First-principles data

- orthorhombic ordered Hg0.25Zn0.75S (space group No. 31): r²SCAN C_V at 50 K 14.4 J/(mol K), C_V at 100 K 27.6 J/(mol K), C_V at 200 K 41.2 J/(mol K), C_V at 298 K 45.6 J/(mol K), C_V at 600 K 48.8 J/(mol K), C_V at 1000 K 49.4 J/(mol K)
- In1 N1: r²SCAN C_V at 50 K 9.0 J/(mol K), C_V at 100 K 18.8 J/(mol K), C_V at 200 K 31.2 J/(mol K), C_V at 298 K 38.8 J/(mol K), C_V at 600 K 46.6 J/(mol K), C_V at 1000 K 48.6 J/(mol K) [experimental value: heat capacity 41.7 J/(mol K) (298 K)]
- monoclinic Cs1 Ge1 S3 Sc1 (space group No. 11): r2SCAN+rVV10 C_V at 50 K 43.8 J/(mol K), C_V at 100 K 88.2 J/(mol K), C_V at 200 K 126.6 J/(mol K), C_V at 298 K 138.6 J/(mol K), C_V at 600 K 146.4 J/(mol K), C_V at 1000 K 148.8 J/(mol K)
- monoclinic La5 O12 Sn2 (space group No. 12): r²SCAN C_V at 50 K 76 J/(mol K), C_V at 100 K 188 J/(mol K), C_V at 200 K 334 J/(mol K), C_V at 298 K 397 J/(mol K), C_V at 600 K 452 J/(mol K), C_V at 1000 K 466 J/(mol K)
- cubic B6 Ca1 (space group No. 221): r²SCAN C_V at 50 K 11.2 J/(mol K), C_V at 100 K 29.4 J/(mol K), C_V at 200 K 63.0 J/(mol K), C_V at 298 K 92.4 J/(mol K), C_V at 600 K 141.4 J/(mol K), C_V at 1000 K 161.0 J/(mol K)
- monoclinic Ba2 Cl1 F7 Ni2 (space group No. 11): r2SCAN+U C_V at 50 K 64 J/(mol K), C_V at 100 K 150 J/(mol K), C_V at 200 K 236 J/(mol K), C_V at 298 K 266 J/(mol K), C_V at 600 K 290 J/(mol K), C_V at 1000 K 296 J/(mol K)
- ScTe (space group P63/mmc): r²SCAN C_V at 50 K 18.2 J/(mol K), C_V at 100 K 35.4 J/(mol K), C_V at 200 K 45.4 J/(mol K), C_V at 298 K 47.8 J/(mol K), C_V at 600 K 49.4 J/(mol K), C_V at 1000 K 49.6 J/(mol K)
- K2Cr2O7 (space group C2/c): r²SCAN C_V at 50 K 66 J/(mol K), C_V at 100 K 120 J/(mol K), C_V at 200 K 175 J/(mol K), C_V at 298 K 205 J/(mol K), C_V at 600 K 248 J/(mol K), C_V at 1000 K 263 J/(mol K) [experimental value: K2Cr2O7 (α, P-1): heat capacity 219.7 J/(mol K) (298.15 K)]
- orthorhombic B1 Nb1 Ni2 O6 (space group No. 62): r2SCAN+U C_V at 50 K 14 J/(mol K), C_V at 100 K 56 J/(mol K), C_V at 200 K 127 J/(mol K), C_V at 298 K 170 J/(mol K), C_V at 600 K 222 J/(mol K), C_V at 1000 K 239 J/(mol K)
- Zr5GaSn3 (space group P63/mcm): r²SCAN C_V at 50 K 68.4 J/(mol K), C_V at 100 K 153.0 J/(mol K), C_V at 200 K 202.5 J/(mol K), C_V at 298 K 214.2 J/(mol K), C_V at 600 K 221.4 J/(mol K), C_V at 1000 K 223.2 J/(mol K)
- hexagonal Ba3 O9 Ti1 W1 Zn1 (space group No. 186): r²SCAN C_V at 50 K 74 J/(mol K), C_V at 100 K 158 J/(mol K), C_V at 200 K 253 J/(mol K), C_V at 298 K 303 J/(mol K), C_V at 600 K 351 J/(mol K), C_V at 1000 K 366 J/(mol K)
- 1T-ZrS2: r2SCAN+rVV10 C_V at 50 K 14.4 J/(mol K), C_V at 100 K 36.3 J/(mol K), C_V at 200 K 59.7 J/(mol K), C_V at 298 K 67.5 J/(mol K), C_V at 600 K 72.9 J/(mol K), C_V at 1000 K 74.1 J/(mol K) [experimental value: heat capacity 68.8 J/(mol K) (298 K)]
- orthorhombic NaClO4 (space group Cmcm): r²SCAN C_V at 50 K 34.2 J/(mol K), C_V at 100 K 60.0 J/(mol K), C_V at 200 K 84.0 J/(mol K), C_V at 298 K 100.8 J/(mol K), C_V at 600 K 129.6 J/(mol K), C_V at 1000 K 141.0 J/(mol K) [experimental value: heat capacity 111 J/(mol K) (298 K)]
- hexagonal Ba1 Si1 Zn1 (space group No. 194): r²SCAN C_V at 50 K 29.4 J/(mol K), C_V at 100 K 52.5 J/(mol K), C_V at 200 K 67.2 J/(mol K), C_V at 298 K 71.1 J/(mol K), C_V at 600 K 73.8 J/(mol K), C_V at 1000 K 74.4 J/(mol K)
- wolframite-type GaTaO4 (space group No. 13): r²SCAN C_V at 50 K 12.6 J/(mol K), C_V at 100 K 40.2 J/(mol K), C_V at 200 K 85.2 J/(mol K), C_V at 298 K 110.4 J/(mol K), C_V at 600 K 137.4 J/(mol K), C_V at 1000 K 144.6 J/(mol K)
- trigonal As2 Eu1 Zn2 (space group No. 164): r²SCAN C_V at 50 K 49.0 J/(mol K), C_V at 100 K 91.5 J/(mol K), C_V at 200 K 114.5 J/(mol K), C_V at 298 K 120.0 J/(mol K), C_V at 600 K 123.5 J/(mol K), C_V at 1000 K 124.5 J/(mol K) [experimental value: heat capacity 124 J/(mol K) (single crystal, 300 K, relaxation calorimetry)]
- monoclinic As2 Te5 (space group No. 12): r2SCAN+rVV10 C_V at 50 K 94.5 J/(mol K), C_V at 100 K 142.1 J/(mol K), C_V at 200 K 165.2 J/(mol K), C_V at 298 K 170.1 J/(mol K), C_V at 600 K 173.6 J/(mol K), C_V at 1000 K 174.3 J/(mol K)
- Rb2Bi2(SeO3)3F2 (space group Cm): r²SCAN C_V at 50 K 121 J/(mol K), C_V at 100 K 221 J/(mol K), C_V at 200 K 320 J/(mol K), C_V at 298 K 369 J/(mol K), C_V at 600 K 423 J/(mol K), C_V at 1000 K 439 J/(mol K)
- rhombohedral La6 O8 Se1 (space group No. 148): r²SCAN C_V at 50 K 81 J/(mol K), C_V at 100 K 182 J/(mol K), C_V at 200 K 288 J/(mol K), C_V at 298 K 328 J/(mol K), C_V at 600 K 362 J/(mol K), C_V at 1000 K 369 J/(mol K)
- Tm6ReO12 (space group R-3): r²SCAN C_V at 50 K 74 J/(mol K), C_V at 100 K 171 J/(mol K), C_V at 200 K 304 J/(mol K), C_V at 298 K 374 J/(mol K), C_V at 600 K 445 J/(mol K), C_V at 1000 K 462 J/(mol K)
- trigonal Mn2 Na14 O9 (space group No. 147): r2SCAN+U C_V at 50 K 78 J/(mol K), C_V at 100 K 262 J/(mol K), C_V at 200 K 470 J/(mol K), C_V at 298 K 545 J/(mol K), C_V at 600 K 602 J/(mol K), C_V at 1000 K 615 J/(mol K)
- tetragonal Bi1 Ni1 O6 Sr2 (space group No. 87): r2SCAN+U C_V at 50 K 40 J/(mol K), C_V at 100 K 103 J/(mol K), C_V at 200 K 176 J/(mol K), C_V at 298 K 208 J/(mol K), C_V at 600 K 237 J/(mol K), C_V at 1000 K 245 J/(mol K)
- Rh: r²SCAN C_V at 50 K 5.3 J/(mol K), C_V at 100 K 15.3 J/(mol K), C_V at 200 K 21.9 J/(mol K), C_V at 298 K 23.5 J/(mol K), C_V at 600 K 24.6 J/(mol K), C_V at 1000 K 24.8 J/(mol K) [experimental value: heat capacity 25.4 J/(mol K) (fcc, 273 K)]
- trigonal As2 Ba1 Ca2 (space group No. 164): r2SCAN+rVV10 C_V at 50 K 48.0 J/(mol K), C_V at 100 K 90.0 J/(mol K), C_V at 200 K 114.0 J/(mol K), C_V at 298 K 119.5 J/(mol K), C_V at 600 K 123.5 J/(mol K), C_V at 1000 K 124.0 J/(mol K)